Simulation summary

DFT-r2SCAN predicts that K2MoO3(SeO3) (P21/c) has an E_above_hull of 0.0 meV per atom, a cohesive energy E_c of 4.54 eV per atom and a mass density of 3.54 g/cc. r²SCAN+rVV10 gives K8Sb2Po (Immm) an E_above_hull of 0.0 meV per atom, a cohesive energy E_c of 2.10 eV per atom, a mass density of 2.90 g/cc and a DFT+SOC formation energy of -0.675 eV per atom. r²SCAN+U gives Ag2CuCdCl6 (P1) an E_above_hull of 44 meV per atom and a mass density of 4.43 g/cc. r²SCAN+U gives MnF3 (Pbam) an E_above_hull of 13 meV per atom and a mass density of 3.33 g/cc. In the lab, MnF3 (triclinic, distorted rhombohedral, P-1) shows a density of 3.66 g/cm³ (powder, X-ray diffraction). r²SCAN+rVV10 predicts that Li2La2Sb2S (I4/mmm) has an E_above_hull of 77 meV per atom, a cohesive energy E_c of 4.35 eV per atom, a mass density of 4.99 g/cc and a DFT+SOC formation energy of -1.442 eV per atom. DFT-r2SCAN gives K2ThO3 (C2/m) an E_above_hull of 0.0 meV per atom, a cohesive energy E_c of 5.51 eV per atom, a mass density of 5.33 g/cc and a DFT+SOC formation energy of -2.813 eV per atom. Experimentally, K2ThO3 (monoclinic, Li2TiO3 type, C2/c) has a density of 5.4 g/cm³ (experimental density). r²SCAN+rVV10 gives C4H7ONICl (P-1) an E_above_hull of 228 meV per atom, a cohesive energy E_c of 4.14 eV per atom, a mass density of 2.35 g/cc and a DFT+SOC formation energy of -0.297 eV per atom. DFT-r2SCAN predicts that RbTl(HF2)2 (I422) has an E_above_hull of 1 meV per atom, a cohesive energy E_c of 3.50 eV per atom, a mass density of 4.99 g/cc and a DFT+SOC formation energy of -2.094 eV per atom. r²SCAN+U gives BiMnVO5 (P-1) an E_above_hull of 0.0 meV per atom, a mass density of 5.80 g/cc and a DFT+SOC formation energy of -2.019 eV per atom. r²SCAN+rVV10 gives NaDyIn2Cl6 (R3) (remark: 4f levels left out) an E_above_hull of 25 meV per atom and a mass density of 3.67 g/cc. DFT-r2SCAN gives CsLiBaF4 (Cmcm) an E_above_hull of 59 meV per atom, a cohesive energy E_c of 4.58 eV per atom and a mass density of 4.93 g/cc. DFT-r2SCAN predicts that CaBiPuO6 (P-31c) has an E_above_hull of 83 meV per atom, a cohesive energy E_c of 5.01 eV per atom, a mass density of 7.15 g/cc and a DFT+SOC formation energy of -2.286 eV per atom. DFT-r2SCAN predicts that Cs2OsF6 (I4/mmm) has an E_above_hull of 7 meV per atom, a cohesive energy E_c of 4.17 eV per atom, a mass density of 5.09 g/cc and a DFT+SOC formation energy of -2.524 eV per atom. DFT-r2SCAN gives Li3Ce3HfS8 (R-3m) an E_above_hull of 47 meV per atom, a cohesive energy E_c of 5.12 eV per atom, a mass density of 4.21 g/cc and a DFT+SOC formation energy of -2.011 eV per atom. r²SCAN+rVV10 predicts that Cs3RbPo2 (P-4m2) has an E_above_hull of 36 meV per atom, a cohesive energy E_c of 2.43 eV per atom, a mass density of 4.18 g/cc and a DFT+SOC formation energy of -1.032 eV per atom. DFT-r2SCAN predicts that BiMgO(AsO4) (P-1) has an E_above_hull of 0.0 meV per atom, a cohesive energy E_c of 4.50 eV per atom, a mass density of 6.07 g/cc and a DFT+SOC formation energy of -1.814 eV per atom. DFT-r2SCAN gives KZnRhF6 (Imma) an E_above_hull of 16 meV per atom, a cohesive energy E_c of 3.81 eV per atom and a mass density of 3.88 g/cc. r²SCAN+U gives CaVO2 (R-3m) an E_above_hull of 26 meV per atom and a mass density of 4.40 g/cc. r²SCAN+rVV10 gives PdS6Br2 (P-1) an E_above_hull of 10 meV per atom, a cohesive energy E_c of 3.01 eV per atom and a mass density of 3.58 g/cc. r²SCAN+U+rVV10 predicts that (NH4)2Fe(C2O4)Cl3·2H2O (P21/m) has an E_above_hull of 59 meV per atom and a mass density of 1.83 g/cc. r²SCAN+rVV10 gives K4U3PuS8 (R-3m) an E_above_hull of 5 meV per atom, a cohesive energy E_c of 4.95 eV per atom, a mass density of 5.35 g/cc and a DFT+SOC formation energy of -1.804 eV per atom. r²SCAN+rVV10 gives NpSn2Cl8 (C2/m) an E_above_hull of 61 meV per atom, a cohesive energy E_c of 3.66 eV per atom, a mass density of 3.95 g/cc and a DFT+SOC formation energy of -1.619 eV per atom. r²SCAN+rVV10 predicts that Rb3PaSn2S6 (C2/m) has an E_above_hull of 0.0 meV per atom, a cohesive energy E_c of 4.22 eV per atom, a mass density of 4.48 g/cc and a DFT+SOC formation energy of -1.328 eV per atom. r²SCAN+rVV10 predicts that C6H4O4N2·2H2O (P-1) has an E_above_hull of 164 meV per atom, a cohesive energy E_c of 4.82 eV per atom and a mass density of 1.82 g/cc. r²SCAN+rVV10 predicts that LaMg3As3 (R-3) has an E_above_hull of 31 meV per atom, a cohesive energy E_c of 3.74 eV per atom and a mass density of 4.05 g/cc. r²SCAN+U+rVV10 predicts that Cs3CoCl7 (P21/c) has an E_above_hull of 85 meV per atom and a mass density of 3.54 g/cc. DFT-r2SCAN gives wurtzite-stannite Cu2ZnSnS4 an E_above_hull of 10 meV per atom, a cohesive energy E_c of 3.61 eV per atom, a mass density of 4.60 g/cc and a DFT+SOC formation energy of -0.564 eV per atom. In experiments on Cu2ZnSnS4 (I-4), the formation enthalpy is -468 kJ/mol, or -0.606 eV per atom (at 298 K, by reaction calorimetry from simple sulphides). In experiments on Cu2ZnSnS4 (kesterite, I-4), the density is 4.6 g/cm³ (X-ray density from cell and atomic weights, approximate). r²SCAN+rVV10 gives Ga2SbSe4 (P4/nnc) an E_above_hull of 0.0 meV per atom, a cohesive energy E_c of 3.38 eV per atom, a mass density of 5.21 g/cc and a DFT+SOC formation energy of -0.567 eV per atom. r²SCAN+rVV10 predicts that Fr3BAs2 (C2/c) has an E_above_hull of 0.0 meV per atom, a mass density of 5.70 g/cc and a DFT+SOC formation energy of -0.490 eV per atom. r²SCAN+rVV10 gives U2H2I3Br (P3m1) an E_above_hull of 1 meV per atom, a cohesive energy E_c of 3.94 eV per atom, a mass density of 7.17 g/cc and a DFT+SOC formation energy of -1.081 eV per atom. DFT-r2SCAN predicts that CeZnGeO (P4/nmm) (remark: One compound that might be among its lowest competing phases, Ce16O27 (from the Materials Project, space group P1, with 86 atoms in its primitive cell), went uncalculated, so the energy above the hull may be too low) has an E_above_hull of 0.0 meV per atom. DFT-r2SCAN gives SrCaSn (P4/nmm) an E_above_hull of 55 meV per atom, a cohesive energy E_c of 3.13 eV per atom, a mass density of 3.78 g/cc and a DFT+SOC formation energy of -0.754 eV per atom.